{"formula": "C4H10PO5N3 (P-1, 46 atoms per cell, 293 K, diffraction)", "source": "experimental", "cell volume V [Å³]": 447}
{"formula": "SrCaB5H2ClO10 (P1, 20 atoms per cell, diffraction)", "source": "experimental", "cell volume V [Å³]": 207}
{"formula": "K3ZrH2SO5F5 (P21/c, Z = 4, diffraction)", "source": "experimental", "cell volume V [Å³]": 987}
{"formula": "Ba2Cd2Sb3 (C2/m, 28 atoms per cell, 170 K, diffraction)", "source": "experimental", "cell volume V [Å³]": 936}
{"formula": "NaH (rock salt, Fm-3m, Z = 4)", "source": "experimental", "cell volume V [Å³]": 117}
{"formula": "Cr5B3 (I4/mcm, 32 atoms per cell, diffraction)", "source": "experimental", "cell volume V [Å³]": 317}
{"formula": "SnO2 (rutile, P42/mnm, 6 atoms per cell)", "source": "experimental", "cell volume V [Å³]": 71}
{"formula": "Sn (I41/amd, 4 atoms per cell, 298 K, diffraction)", "source": "experimental", "cell volume V [Å³]": 108}